First-principles data

According to r²SCAN, CaZn2Sb2 in P-3m1 (-1% biaxial strain in the (0001) plane) has a cell volume per atom of 25.1 Å³ per atom. Experiment gives unstrained CaZn2Sb2 (P-3m1) a volume of 25.50 Å³/atom (diffraction). At the PBE level, Ta2MoN3 in P-6m2 shows a cell volume per atom of 10.7 Å³ per atom.